Computed values

r2SCAN+rVV10 predicts that DySb [Pm-3m] has an interband ε<sub>2</sub> at 3 eV of 14 and an interband ε<sub>2</sub> at 5 eV of 7.7.
r2SCAN with spin–orbit coupling gives InGa<sub>2</sub>PaBr<sub>8</sub> [No. 10] a spin splitting ΔE<sub>VB</sub> of 0.00 meV, a valence-band spin-splitting coefficient α of 0.00 eV Å, an energy separation of the spin-split conduction bands of 0.00 meV and a k-linear conduction-band spin-splitting coefficient of 0.00 eV Å.
MS0 predicts that VCd<sub>3</sub> [No. 221] (remark: doubtful: the cell isn't fully relaxed) has a density of states within about 0.2 eV of the Fermi energy of 0.611 states/eV per atom, a mean Fermi velocity ⟨v<sub>F</sub>⟩ of 5.689 10⁵ m/s, a spin polarization near E<sub>F</sub> of 13.71 % and a highest spin magnetic moment among all atomic sites of 2.570 μ_B.
r2SCAN with spin–orbit coupling gives holes in the valence band of BaCaTa<sub>2</sub>O<sub>7</sub> [No. 71] a thermoelectric power (TEP) at 900 K with doping of 1e+18 per cubic centimetre of 734 μV/K, a thermoelectric power (TEP) at 900 K with doping of 1e+19 per cubic centimetre of 535 μV/K, a thermoelectric power (TEP) at 900 K with doping of 1e+20 per cubic centimetre of 337 μV/K and a thermoelectric power (TEP) at 900 K with doping of 1e+21 per cubic centimetre of 142 μV/K.
r2SCAN+U gives MgMnP2O7 [P21/c] an average Mg Bader charge of 1.78 e, an average Mn Bader charge of 1.62 e, an average P Bader charge of 3.90 e and an average O Bader charge of -1.60 e.
r²SCAN gives the (001) surface of MgSn<sub>2</sub>O<sub>3</sub> [No. 62] a surface energy of 0.46 J/m^2.
GGA-PBEsol predicts that an Al dopant on a Ga site (Al<sub>Ga</sub>) in D03 Fe<sub>3</sub>Ga (site fraction 1/8) has a substitution energy E<sub>sub</sub> of -0.32 eV.
r²SCAN predicts that V2W3Mo3 [Immm] has a width of the photon-energy range with hyperbolic dispersion of 0.00 eV and an interband ε<sub>2</sub> averaged over 800–2500 nm of 39.
r2SCAN+rVV10 predicts that amorphous La<sub>2</sub>O<sub>3</sub>-HfO<sub>2</sub>-SiO<sub>2</sub> (molar ratio 52.7:27.5:19.8) (remark: a learned potential made the glass; this method failed its lab check; its conductivities tend to be low) has a thermal conductivity (Allen-Feldman, 600 K) of 0.777 W/mK.
r2SCAN+rVV10 with HSE06 band edges gives Li on Zn's site in Mg2ZnTe3 [Cc] (in the growth that favours it most) (remark: further charges may be stable) a formation energy (E<sub>F</sub> = E<sub>g</sub>/2) of 0.00 eV.
r2SCAN+rVV10 predicts that Fm-3m NaCl(100) on Pnma Sb2Se3(100) has an ideal work of separation of 0.202 J/m^2, a shortest nearest-neighbor distance across the interface of 2.96 Å and a potential step due to the interface dipole of -0.148 eV.
As measured, Ni3Sn (Pm-3m) has a volume of 13.03 Å³/atom (diffraction). r²SCAN gives L12 Ni<sub>3</sub>Sn [No. 221] a volume per atom of 12.5 Å3/atom.
r²SCAN gives Pd2Zn [I4/mmm] a plasma frequency of 6.77 eV, an rms band velocity at the Fermi level of 9.18 ×10⁵ m/s, an electrical resistivity times electron MFP of 10.0 ×10⁻¹⁶ Ω m², a minimum plasma frequency of 6.76 eV, an ω<sub>p</sub>,max of 6.79 eV and a resistivity–mean free path product along the best axis of 9.83 ×10⁻¹⁶ Ω m².
r2SCAN, quasi-harmonic to first order predicts that ScTi4Se8 [C2] has a r²SCAN mean coefficient of linear thermal expansion (CLTE) between 300 and 1000 K of 8.6 10⁻⁶/K.
r²SCAN gives the (001) surface of scheelite ErVO<sub>4</sub> (5.5 Å slab) a surface ionization energy of 7.62 eV.
r²SCAN predicts that CrNi9In2 [P4/mmm] has a magnitude of e²qQ/h at the In site of 4.98 MHz and a highest NQR transition frequency for In of 0.830 MHz.